Compound	Symmetry	Method	Volume per atom [Å³/atom]	experiment
orthorhombic Ba3SrSn12	Pmm2, no. 25	r²SCAN	32.0	-
orthorhombic NiGe	Pnma, no. 62	HSE06	13.2	volume 13.40 Å³/atom (diffraction)